Sr4Al5Sn (Amm2) (using the Sr4Al5Ga cell parameters) was studied in SevenNet-0 (machine-learned potential), where its bulk modulus equals 35 GPa. Na4Cr2O8·3H2O (Fdd2) was studied in r2SCAN, where its field gradient Vzz (Cr) equals -0.56 ×10²¹ V/m², its field gradient's asymmetry (Cr) equals 0.90, its quadrupole coupling size (Cr) equals 2.03 MHz and its highest NQR line (Cr) equals 1.14 MHz. Within r2SCAN+rVV10, the (0001) surface plane of delta-GaSe is found to have a surface energy of 0.13 J/m2. Within r2SCAN, HfTa3C4 (Pm-3m) is found to have a colour CIELAB (L*) of 71, a colour CIELAB (a*) of 13, a colour CIELAB (b*) of 22 and a colour CIELAB (C*) of 25. FeWO4Cl (P4/nmm) was studied in r2SCAN+U+rVV10, where its largest spin moment within a sphere equals 3.94 μB. Within r2SCAN, K3ReO2(CN)4 (P-1) is found to have an electrons per atom (filled shells, K 3p) of 6.0, a band centre from the valence band top (filled shells, K 3p) of -12.00 eV, an electrons per atom (filled shells, Re 5d) of 4.9, a band centre from the valence band top (filled shells, Re 5d) of -3.55 eV, an electrons per atom (filled shells, C 2p) of 2.5 and a band centre from the valence band top (filled shells, C 2p) of -3.45 eV. Within r2SCAN, Hf3Mn2Ga6 (Pmmn) is found to have a net magnetic moment of 0.00 μB/atom. Within HSE06, a vacancy of La next to interstitial H in hexagonal La2O3 (P-3m1) (remark: the host may rearrange around v_La–H_i(0)) is found to have a metastable transition level above valence band (0/-1) of 1.98 eV and a metastable transition level below conduction band (0/-1) of 3.32 eV. CaNi2O4 (P2/c) (for T = 600 K) was studied in r2SCAN+U, where its lattice thermal conductivity equals 4.0 W/(m K), its isotopically pure lattice thermal conductivity equals 4.0 W/(m K), its lattice thermal conductivity in 100 nm grains equals 3.4 W/(m K), its lattice thermal diffusivity equals 1.2 mm²/s, its isochoric heat capacity equals 3.44 MJ/(m³ K) and its heat capacity weighted anharmonic linewidth percent of frequency equals 4.3. PtSbS (P213) was studied in r2SCAN, where its formation energy equals -0.46 eV/atom. Within r2SCAN, Zr3RuO (Cmcm) is found to have a volume of 16.8 Å³/atom. Within r2SCAN, Ta4NiGe (I422) is found to have a formation energy of -0.37 eV/atom. CsCl-type PdCu (at a pressure of 12 GPa) was studied in PBEsol, where its volume equals 12.3 Å³/atom. When PdCu (Pm-3m) at ambient pressure is measured, the volume is 13.34 Å³/atom (diffraction). Within r2SCAN, Na4In3AsS8 (R-3m) is found to have an energy above hull of 35 meV/atom, a cohesive energy of 3.35 eV/atom and a density of 3.83 g/cm³. Within r2SCAN, CsCl-type YTl (Pm-3m) is found to have a plasma frequency of 4.35 eV, a rms Fermi velocity of 5.40 ×10⁵ m/s and a resistivity times mean free path of 18.7 ×10⁻¹⁶ Ω m². Within r2SCAN+rVV10, the ML PdSe2/ZrSiS interface is found to have a unrelaxed work of separation of 0.305 J/m², a spacing of 2.995 Å, a work function of the contact of 4.873 eV and a change of vacuum level on adding the sheet of -0.013 eV.